First-principles data

EAM (force field) gives tetragonal Fe1 Ni2 Pt1 in I-4m2, no. 119 a cell volume per atom of 11.6 Å³/atom. r2SCAN meta-GGA predicts that tetragonal La1 Mg23 Sc8 in P4/mmm, no. 123 has a cell volume per atom of 23.3 Å³/atom. r2SCAN+U+rVV10 predicts that orthorhombic Br3 I1 V1 in Pmn2_1, no. 31 has a cell volume per atom of 35.6 Å³/atom. PET-OMat-S (machine-learned potential) predicts that orthorhombic Hf1 Ir1 Si2 in Pmn2_1, no. 31 has a cell volume per atom of 15.3 Å³/atom. r2SCAN+D4 gives SbAsSeS2 in P21/c a cell volume per atom of 25.9 Å³/atom. r2SCAN meta-GGA gives trigonal As4 S3 Sc4 in P-3m1, no. 164 a cell volume per atom of 22.0 Å³/atom. DFT (PBEsol) gives CsCl-type ScAg a cell volume per atom of 19.4 Å³/atom. In the lab, ScAg (Pm-3m) shows a volume of 19.86 Å³/atom (diffraction). r2SCAN meta-GGA gives WMoO6 in P4/mmm (at 5 GPa) a cell volume per atom of 13.5 Å³/atom. r2SCAN+rVV10 gives C22H34Co2N2O20 in P-1 a cell volume per atom of 8.6 Å³/atom. HISS gives AgCuGa2Se4 in I-4 (at 6 GPa) a cell volume per atom of 21.5 Å³/atom. OFR2 gives tetragonal Cs1 O4 Rb2 Re1 in I-4, no. 82 (ε_biax = +0.8% in the (001) plane) a cell volume per atom of 21.5 Å³/atom. r2SCANh gives Cu2HgSiS4 in Pmn21 a cell volume per atom of 19.2 Å³/atom. r2SCAN meta-GGA predicts that monoclinic Au1 Ga1 Sn3 in C2/c, no. 15 has a cell volume per atom of 24.1 Å³/atom. r2SCAN+rVV10 predicts that monoclinic B3 S6 Sc1 in P2/m, no. 10 has a cell volume per atom of 17.2 Å³/atom. r2SCAN+rVV10 predicts that K3YTh2S6 in C2/m has a cell volume per atom of 26.3 Å³/atom. r2SCAN+U predicts that tetragonal Br1 Cs2 I5 Np1 in I4mm, no. 107 has a cell volume per atom of 47.1 Å³/atom. r2SCAN meta-GGA predicts that α-barium hexafluorozirconate has a cell volume per atom of 14.2 Å³/atom. In the lab, it shows a volume of 14.20 Å³/atom (diffraction). r2SCAN+rVV10 predicts that SnGeO4 in Cmmm has a cell volume per atom of 10.6 Å³/atom. DFT (PBEsol) gives orthorhombic Au2 Cu1 Pd6 Zn3 in Cmmm, no. 65 (under an applied pressure of 5 GPa) a cell volume per atom of 13.9 Å³/atom. r2SCAN meta-GGA predicts that TiNiZn3 in Pm-3m has a cell volume per atom of 13.7 Å³/atom. SevenNet-l3i5+D3(BJ) (machine-learned potential) predicts that orthorhombic O4 Se1 Te1 in C222_1, no. 20 has a cell volume per atom of 14.5 Å³/atom. In experiments on O4 Se1 Te1 (P1), the volume is 15.14 Å³/atom (diffraction). r2SCAN+U predicts that orthorhombic Co9 Cu3 O16 in C222, no. 21 has a cell volume per atom of 9.3 Å³/atom. r2SCAN meta-GGA predicts that orthorhombic Ca5 O14 Te3 in Cmce, no. 64 has a cell volume per atom of 12.9 Å³/atom. HSE06 hybrid DFT predicts that tetragonal As1 Na2 Sb1 Zn2 in P-4m2, no. 115 has a cell volume per atom of 22.8 Å³/atom. r2SCAN+rVV10 gives tetragonal Br5 Cl1 Cs2 Tc1 in I4mm, no. 107 a cell volume per atom of 32.8 Å³/atom. r2SCAN meta-GGA gives PrPdGeSi in Cmcm a cell volume per atom of 20.0 Å³/atom. GFN1-xTB (tight binding) gives HfZrTi2S4Se4 in C2/m (at 2 GPa) (remark: doubtful: it relaxed to a cell whose proportions differ from the given one's by over 8%) a cell volume per atom of 19.8 Å³/atom. SevenNet-l3i5 (machine-learned potential) gives hexagonal C1 N2 Sn1 in P6_3/mmc, no. 194 a cell volume per atom of 16.8 Å³/atom. r2SCAN+U predicts that BaCaMnF7 in P21/c has a cell volume per atom of 14.3 Å³/atom. r2SCAN meta-GGA predicts that cubic thallium monosulfide (TlS) in Fm-3m, no. 225 has a cell volume per atom of 24.3 Å³/atom. In the lab, TlS (I4/mcm) shows a volume of 25.76 Å³/atom (diffraction). HSEsol gives monoclinic Ag8 In8 P1 Se8 Te7 in C2, no. 5 a cell volume per atom of 29.2 Å³/atom. r2SCAN meta-GGA gives monoclinic Ca2 Ga3 Ge1 in Cm, no. 8 a cell volume per atom of 21.2 Å³/atom.